Calculated properties

Al$_{2}$NiCo (space group P4/mmm) was studied in DFT (PBEsol), where its DOS within ~0.2 eV of E$_{F}$ equals 0.557 states/eV per atom and its mean Fermi velocity ⟨v$_{F}$⟩ equals 3.851 10⁵ m/s. Within DFT (r2SCAN), Zr$_{3}$MgN (space group Cmcm) is found to have a maximum ρλ over the transport axes of 47.4 ×10⁻¹⁶ Ω m². GdLiPo$_{2}$ (space group R$\bar{3}$m) was studied in r²SCAN+rVV10, where its electric field gradient (EFG) V$_{zz}$ at lithium nuclei equals 0.00 ×10²¹ V/m², its electric field gradient (EFG) V$_{zz}$ at gadolinium nuclei equals -0.60 ×10²¹ V/m², its (V$_{xx}$ − V$_{yy}$)/V$_{zz}$ at the Gd site equals 0.13, its magnitude of the Gd quadrupole coupling constant equals 18.5 MHz, its Gd NQR frequency ν$_{NQR}$ (highest line) equals 9.25 MHz and its electric field gradient (EFG) V$_{zz}$ at polonium nuclei equals 0.74 ×10²¹ V/m². Co$_{4}$CeB (space group P6/mmm) was studied in DFT (r2SCAN), where its reflectance (λ = 450 nm) equals 57 %, its reflectance (λ = 550 nm) equals 58 %, its reflectance (λ = 633 nm) equals 60 % and its reflectance (λ = 650 nm) equals 61 %. Nb$_{2}$Ta$_{4}$C$_{5}$ (space group C2/m) was studied in DFT (r2SCAN), where its stiffness coefficient c$_{44}$ equals 195 GPa, its stiffness coefficient c$_{55}$ equals 207 GPa, its stiffness coefficient c$_{66}$ equals 175 GPa, its stiffness coefficient c$_{15}$ equals -32.3 GPa, its stiffness coefficient c$_{25}$ equals 27.7 GPa and its stiffness coefficient c$_{35}$ equals -4.9 GPa. Within DFT (r2SCAN), Ti$_{2}$ZnMgO$_{6}$ (space group R3) is found to have a distance to the convex hull of 4 meV/atom, an E$_{coh}$ of 5.91 eV per atom and a volumetric mass density of 4.55 g/cc. Within DFT (r2SCAN), the 119Sn Mössbauer spectrum of Sn$_{7}$ZnBa$_{2}$ (space group P$\bar{4}$m2) is found to have a mean isomer shift δ with respect to CaSnO$_{3}$ or SnO$_{2}$ of 2.27 mm/s. Within DFT (r2SCAN), Pd$_{3}$Mg$_{2}$Sb$_{2}$ (space group R3m) is found to have a modulus of rigidity (G) of 30.2 GPa, an E of 82.3 GPa, a Poisson's ratio ν of 0.36, a volumetric mass density of 7.74 g/cc, a bulk modulus of 98.3 GPa and a universal anisotropic index of 1.4. Within r²SCAN shifted to the HSE06 gap with spin–orbit coupling, Sc$_{2}$YNa$_{3}$Te$_{6}$ (space group C2/m) is found to have a RI (λ = 589 nm, ⊥ ab plane) of 2.83, a refractive index at 589 nm for light polarized along b of 3.48 and a refractive index at 589 nm for light polarized along a of 3.48. ZnYAsO (space group P4/nmm) was studied in hybrid DFT (HSE06), where its computed E$_{g}$ (direct) equals 1.81 eV and its computed fundamental gap including spin–orbit effects equals 1.71 eV. In experiments on it, the band gap is 1.9 eV (optical). Ga$_{2}$Ba$_{3}$Ge$_{2}$ (space group Immm) was studied in PET-MAD-S 1.6 (machine-learned potential), where its B$_{0}$ equals 37 GPa. Pt$_{3}$IrV$_{12}$ (space group Pmmm) was studied in DFT (r2SCAN), where its density of states at the Fermi energy equals 1.06 per eV per atom.